Simulation summary

* MgNi2Bi in Cmcm: PET-OMat, harmonic, on a structure that the potential relaxed and DFT didn't upper-to-lower edge frequency ratio of the lowest phonon band gap (machine-learning potential, 1 if no gap) 1, ZPE (MLIP) 28.6 meV/atom, vibrational entropy at 298 K by a learned potential 148.8 J/(mol K)
* Cr2O3F in Imma: r2SCAN+U convex hull distance ΔE_hull 29 meV/atom, total DOS at the Fermi energy 0.29 per eV per atom, γ_bare 4.08 mJ/(mol K²), crystallographic density D_x 4.73 g/cc
* Ni4In in Imma: PBEsol+DMFT electronic specific heat coefficient 37.660 mJ/(mol K²)
* hcp Mg in P6_3/mmc: r2SCAN with the coupling to phonons linear specific heat coefficient γ_el (r2SCAN, incl. any SOC correction) 1.09 mJ/(mol K²) [experiment: Sommerfeld coefficient = 1.3 mJ/(mol K²) (from the heat capacity)]
* hexagonal RbZnF3: r²SCAN heat capacity C_v at 50 K 30.0 J/(mol K), heat capacity C_v at 100 K 68.0 J/(mol K), heat capacity C_v at 200 K 101.5 J/(mol K), heat capacity C_v at 298 K 113.0 J/(mol K), heat capacity C_v at 600 K 121.5 J/(mol K), heat capacity C_v at 1000 K 123.5 J/(mol K)
* CaNi12 in I4/mmm: r²SCAN convex hull distance ΔE_hull 43 meV/atom, E_coh 4.45 eV atom⁻¹, total DOS at the Fermi energy 1.21 per eV per atom, γ_bare 37.2 mJ/(mol K²), crystallographic density D_x 8.00 g/cc
* full-Heusler Ru2NbGa: r²SCAN convex hull distance ΔE_hull 0.0 meV/atom, E_coh 6.05 eV atom⁻¹, total DOS at the Fermi energy 0.04 per eV per atom, γ_bare 0.40 mJ/(mol K²), crystallographic density D_x 10.38 g/cc
* ScTiAl4 in F-43m: PBEsol+DMFT electronic specific heat coefficient 6.936 mJ/(mol K²)